[LDA] RbBiSeTe in R3m: enthalpy of formation = -0.69 eV per atom
[AM05] LiAl2B6 in P6/mmm: enthalpy of formation = -0.13 eV per atom
[r2SCAN] NbAg2 in P6/mmm: enthalpy of formation = 0.25 eV per atom
[r2SCAN] Ba6Au3Br2 in C2/m: enthalpy of formation = -1.13 eV per atom
[BLYP] Mg3ZrPd4 in P4/mmm (remark: doubtful: it includes the strain energy of another functional's geometry): enthalpy of formation = -0.76 eV per atom
[r2SCAN] high-temperature cubic barium sulphate: enthalpy of formation = -2.30 eV per atom [measured: BaSO4 (Pnma): formation enthalpy -2.498 eV/atom (298 K)]
[r2SCAN] BaMg6Ag2 in P4/mmm: enthalpy of formation = -0.12 eV per atom
[r²SCANh] TlScTi7O16 in P1: enthalpy of formation = -3.22 eV per atom
[r²SCAN+rVV10] CdAl2Te4 in Pc: enthalpy of formation = -0.55 eV per atom
[r2SCAN] MgIn3N4 in P-43m: enthalpy of formation = -0.07 eV per atom
[r²SCAN+rVV10] In32CP31 in P-43m: enthalpy of formation = -0.30 eV per atom
[r2SCAN] IrPt3 in R-3m: enthalpy of formation = 0.04 eV per atom
[r2SCAN] NbPtTl in F-43m: enthalpy of formation = -0.22 eV per atom
[r2SCAN] RbLi3Cd4F12 in Im-3: enthalpy of formation = -2.68 eV per atom
[r2SCAN] RbCuPdSe5 in P21/m: enthalpy of formation = -0.51 eV per atom
[vdW-DF-cx] CeRhAs in Pnma: enthalpy of formation = -1.12 eV per atom
[PET-OMat-S (machine-learned potential)] Cu5Fe in Cmmm: enthalpy of formation = 0.12 eV per atom
[SevenNet-l3i5 (machine-learned potential)] Cu2InAuSn2 in P-4m2: enthalpy of formation = -0.01 eV per atom
[PBEsol] AgCr4NiSe8 in F-43m (remark: doubtful): enthalpy of formation = -0.40 eV per atom
[r2SCAN] Pb2HgSnSe2S2 in Pm (remark: doubtful: it includes the strain energy of another functional's geometry): enthalpy of formation = -0.44 eV per atom
[r²SCAN+rVV10] CsGdTe4 in P4/nbm: enthalpy of formation = -1.13 eV per atom
[SCAN] CsCaP in P-62m (remark: doubtful: it includes the strain energy of another functional's geometry): enthalpy of formation = -0.28 eV per atom
[PET-OMat-S (machine-learned potential)] Ru3RhAl4 in Cmmm: enthalpy of formation = -0.76 eV per atom
[r²SCAN+D3] Heusler Co2TiAl in Fm-3m: enthalpy of formation = -0.62 eV per atom [measured: formation enthalpy -220 kJ/mol (powder, 298 K, high-temperature direct synthesis calorimetry)]
[r2SCAN] Sc8Co2Ru in C2/m: enthalpy of formation = -0.21 eV per atom
[HSE06] Cs4PbSi3 in P-43n: enthalpy of formation = -0.12 eV per atom
[HSE06] NbTiSi in Fmmm: enthalpy of formation = -0.74 eV per atom
[r2SCAN] ScMn6As4 in P-6m2: enthalpy of formation = -0.53 eV per atom
[rSCAN] Si2GeN4 in P21/m (remark: doubtful: it includes the strain energy of another functional's geometry): enthalpy of formation = -0.96 eV per atom
[LAK] BeCuAgSnTe4 in I-4 (remark: doubtful: it includes the strain energy of another functional's geometry): enthalpy of formation = -0.20 eV per atom
[MS-B86bl] Fe3As in Pm-3m (remark: doubtful: it includes the strain energy of another functional's geometry): enthalpy of formation = -0.08 eV per atom
[HSE06] LuAu5 in F-43m: enthalpy of formation = -0.40 eV per atom